First-principles data

AuVZr$_{2}$N (P4/mmm)
functional: AM05
average volume per atom: 15.4 Å³ per atom

MnO$_{2}$ (Pnnm), at 4.5 gigapascals
functional: DFT (LDA)
average volume per atom: 8.7 Å³ per atom
expt.: MnO2 (P42/mnm) at ambient pressure: volume 9.25 Å³/atom (diffraction)

antiperovskite PdMn$_{3}$N
functional: DFT-r2SCAN
average volume per atom: 12.6 Å³ per atom
expt.: volume 12.60 Å³/atom (diffraction)

C$_{26}$H$_{22}$Ag$_{2}$F$_{14}$O$_{4}$S$_{2}$ (P$\bar{1}$)
functional: r²SCAN+rVV10
average volume per atom: 10.6 Å³ per atom

TlCaSCl (R3m)
functional: rVV10
average volume per atom: 28.0 Å³ per atom

Ag$_{2}$TmGdO$_{4}$ (P$\bar{3}$m1)
functional: DFT-r2SCAN
average volume per atom: 16.4 Å³ per atom

GdCuHg10Se4S8 (P1, triclinic)
functional: r²SCAN+rVV10
average volume per atom: 26.2 Å³ per atom

As$_{2}$Se (P$\bar{3}$m1)
functional: r²SCAN+rVV10
average volume per atom: 22.9 Å³ per atom

CrCs$_{10}$As$_{14}$O$_{4}$I$_{2}$ (P1), spin polarisation off
functional: r²SCAN+rVV10
average volume per atom: 35.6 Å³ per atom

InPd$_{2}$Sr (R$\bar{3}$m)
functional: DFT-HSE06
average volume per atom: 24.2 Å³ per atom

Pb$_{2}$KCl$_{5}$ (P2$_{1}$/c)
functional: optB88-vdW
remark: it relaxed far from the starting structure
average volume per atom: 27.5 Å³ per atom
expt.: volume 27.44 Å³/atom (diffraction)

ThOTe (P4/nmm)
functional: SCAN
average volume per atom: 21.7 Å³ per atom
expt.: volume 21.47 Å³/atom (diffraction)

Ti$_{3}$MgO$_{4}$ (P$\bar{3}$1m)
functional: r²SCAN+U
average volume per atom: 10.7 Å³ per atom

PtTeSe (P2/m)
functional: r²SCAN+D3(BJ)
average volume per atom: 23.0 Å³ per atom

IrCd$_{2}$Na$_{2}$O$_{6}$ (C2/m)
functional: DFT-r2SCAN
average volume per atom: 13.5 Å³ per atom

Ca$_{2}$Cs$_{3}$F$_{7}$ (I4/mmm)
functional: DFT-r2SCAN
average volume per atom: 20.2 Å³ per atom